Q: What does LDA give for C18H10Br2O2S2 (space group P21/c)?
A: The calculated smallest valence-to-conduction band gap at the same k-point is 1.083 eV.

Q: What does r2SCAN give for Ca5Ni6Ge6 (space group Im-3m)?
A: The optical absorption per unit volume of a small spherical particle in water between 400 and 700 nm is 21 μm²/μm³ and the optical absorption per unit volume of a small spherical particle in water between 700 and 1350 nm is 8.3 μm²/μm³.

Q: What does r2SCAN give for Na2ZnAlF7 (space group Imma)?
A: The EFG tensor eigenvalue V<sub>zz</sub> for Zn is -2.54 ×10²¹ V/m², the η of the EFG at Zn is 0.14, the absolute value of eQV_zz/h at the zinc nucleus is 7.48 MHz, the frequency of the uppermost Zn NQR line is 2.24 MHz, the EFG tensor eigenvalue V<sub>zz</sub> for Al is 0.58 ×10²¹ V/m² and the η of the EFG at Al is 0.29.

Task: estimate the PBE0 result for Nb on Hf's site in monoclinic HfO2 (space group P21/c).
Answer: charge-state transition level (+/0) referenced to the VBM 4.13 eV and charge-state transition level (0/-) referenced to the VBM 4.90 eV

Task: estimate the r2SCAN result for Ru2CuAl6 (space group C2/c) (-1.5% uniaxial strain along [010]).
Answer: V/N 16.4 Å³ per atom

Task: estimate the r²SCAN+rVV10 result for MgH10As4O16 (space group P-1).
Answer: splitting of the top two valence bands 0.08 eV

Q: What does r2SCAN give for SrLa2Rh (space group P63/mmc)?
A: The optical absorption per unit volume of a small spherical particle in water between 400 and 700 nm is 24 μm²/μm³ and the optical absorption per unit volume of a small spherical particle in water between 700 and 1350 nm is 7.6 μm²/μm³.

Q: What does r2SCAN give for Pd<sub>3</sub>CaBa<sub>2</sub>O<sub>6</sub> (space group Fmmm) (evaluated at temperature T = 300 K)?
A: The C<sub>V</sub> per unit volume is 2.19 MJ/(m³ K) and the cubic force at classical thermal amplitudes (% of harmonic) is 17.

Task: estimate the r2SCAN result for InNi<sub>5</sub>Si (space group P4/mmm).
Answer: g(E<sub>F</sub>) 0.70 per eV per atom

Q: What does r2SCAN give for LaRh3 (space group R-3m)?
A: The unscreened plasma energy ħω_pl is 3.7 eV, the rms Fermi velocity is 0.31 ×10⁶ m/s, the electron–phonon coupling-weighted log-average phonon energy ħω_log is 7.2 meV, the α²F(ω)/ω-weighted RMS phonon energy is 12 meV, the λ⟨ω²⟩ is 160 meV² and the energy below which phonons contribute 50% of the EPC constant λ is 6.7 meV.

As measured, LiBr (Fm-3m) has a static permittivity of 13.2 (NaCl type, infrared reflectivity oscillator fit).
Task: estimate the HSE06+D3 result for NaCl-type LiBr.
Answer: low-frequency dielectric constant 11.4

Q: What does r2SCAN give for Ca<sub>7</sub>Ba<sub>3</sub> (space group C2/m)?
A: The calculated band-gap energy is 0.00 eV.

Q: What does r2SCAN give for Al<sub>4</sub>AgLi<sub>3</sub>O<sub>8</sub> (space group R-3m) (remark: doubtful: the cell is unstable against strain in DFT)?
A: The stiffness matrix element C11 is 298.0 GPa, the stiffness matrix element C12 is 79.17 GPa, the stiffness matrix element C13 is 41.69 GPa, the stiffness matrix element C33 is 436.6 GPa and the stiffness matrix element C44 is -12.90 GPa.

Task: estimate the r2SCAN result for Sr<sub>6</sub>BP<sub>5</sub>O<sub>20</sub> (space group I-4c2).
Answer: highest infrared-active longitudinal optical mode frequency 1219 cm-1

Q: What does r²SCAN with HSE06 band edges give for interstitial Se in Zn4SeS3 (space group R3m) (in the growth that favours it most)?
A: The formation energy E<sub>f</sub> of the defect with charge +2 for a Fermi level at the top of the valence band is 2.39 eV, the formation energy E<sub>f</sub> of the defect with charge +1 for a Fermi level at the top of the valence band is 2.48 eV and the formation energy E<sub>f</sub> of the defect with charge -1 for a Fermi level at the top of the valence band is 6.21 eV.

In experiments on MnNiO3 (R-3), the saturation moment per atom is 0.152 μB (0 K).
Q: What does r²SCAN+U give for ilmenite-type MnNiO<sub>3</sub>?
A: The magnetic moment is 0.20 Bohr magnetons per atom.

Q: What does r²SCAN and r²SCAN+rVV10 give for GaScBa<sub>2</sub>Te<sub>5</sub> (space group Cmc2<sub>1</sub>)?
A: The highest infrared-active longitudinal optical mode frequency is 240 cm-1.

Q: What does r2SCAN give for Al<sub>2</sub>Ba<sub>3</sub>Ge<sub>2</sub> (space group C2/m)?
A: The g(E<sub>F</sub>) is 0.48 per eV per atom.

Q: What does MACE-MPA-0 (machine-learned potential) give for Al<sub>3</sub>CuAu<sub>2</sub> (space group P-3m1)?
A: The frequency of the lowest Γ-point optical mode (negative values denote imaginary frequencies) is 21.15 cm-1.

Task: estimate the HSE06 result for AgCu (space group P63/mmc) (on the lattice of SnCu).
Answer: frequency of the lowest Γ-point optical mode (negative values denote imaginary frequencies) 55.60 cm-1

Task: estimate the TPSSh result for MnMgRb<sub>2</sub>F<sub>6</sub> (space group Fm-3m) (spins antiparallel between neighbouring (111) planes).
Answer: highest spin moment of any atom 4.636 μ_B

Task: estimate the r²SCAN+rVV10 and r²SCAN result for Bi<sub>4</sub>Sb<sub>2</sub>S<sub>9</sub> (space group C2/c).
Answer: Fröhlich polaron constant α of conduction electrons 0.920, electron polaron binding energy E<sub>p</sub> 26 meV, polaron mass for electrons 0.34 mₑ, Frohlich coupling strength for holes 1.66, polaron binding energy for holes 46 meV and effective LO phonon energy ħω_LO 27 meV

Experiment gives unstrained NbN (P-6m2) a volume of 10.44 Å³/atom (diffraction).
Task: estimate the r²SCAN+D3(BJ) result for WC-type NbN (space group P-6m2) (ε_[11-20] = -2%, uniaxial).
Answer: V/N 10.6 Å³ per atom

Task: estimate the r²SCAN+rVV10 result for I-42d ZnSiAs2(101) on P63/mmc InGaO3(11-20).
Answer: work of separation (WoS) 0.90 J/m^2, shortest distance across the interface 1.88 Å and dipole potential step across the interface 0.52 eV

Q: What does r²SCAN+rVV10 shifted to the HSE06 gap give for Cd<sub>3</sub>Cs<sub>2</sub>SiAs<sub>4</sub> (space group C222)?
A: The RI (long-wavelength limit) is 3.00, the high-frequency dielectric constant is 8.97, the index of refraction at 589 nm is 3.70, the long-wavelength Δn is 0.327, the Δn(589 nm) is 0.941 and the direct absorption edge (α = 1 μm⁻¹) is 1.57 eV.

Task: estimate the PBEsol result for LiSrSi (space group P6<sub>3</sub>/mmc).
Answer: bulk modulus B<sub>0</sub> 36 GPa

Q: What does rVV10 give for Al replacing In in beta-InSe (space group P6<sub>3</sub>/mmc) (1/16 substitution)?
A: The ΔE<sub>sub</sub> is -0.48 eV.

Task: estimate the r2SCAN result for Ga<sub>6</sub>Rh<sub>4</sub>Y (space group P-6m2).
Answer: optical absorption per unit volume of a small spherical particle in water between 400 and 700 nm 18 μm²/μm³ and optical absorption per unit volume of a small spherical particle in water between 700 and 1350 nm 4.6 μm²/μm³

Q: What does r²SCAN+U give for CrIn<sub>3</sub>F<sub>6</sub> (space group P4/mnc)?
A: The Curie–Weiss θ is -3.5 K.

Task: estimate the r2SCAN result for Ta4PtSi (space group P4/mcc).
Answer: calculated band gap with SOC 0.00 eV

Task: estimate the PBEsol result for MgPb<sub>3</sub>Se<sub>2</sub>Te<sub>2</sub> (space group R3m) (biaxially strained by +1% in the (10-10) plane) (remark: without LO-TO splitting).
Answer: highest-frequency Γ mode without LO–TO splitting 209 cm-1

Task: estimate the r²SCAN shifted to the HSE06 gap result for BiYSr<sub>2</sub>O<sub>6</sub> (space group R-3).
Answer: RI (long-wavelength limit) 1.96, high-frequency dielectric constant 3.86, index of refraction at 589 nm 2.01, long-wavelength Δn 0.026, Δn(589 nm) 0.025 and Abbe number (ν<sub>d</sub>) 27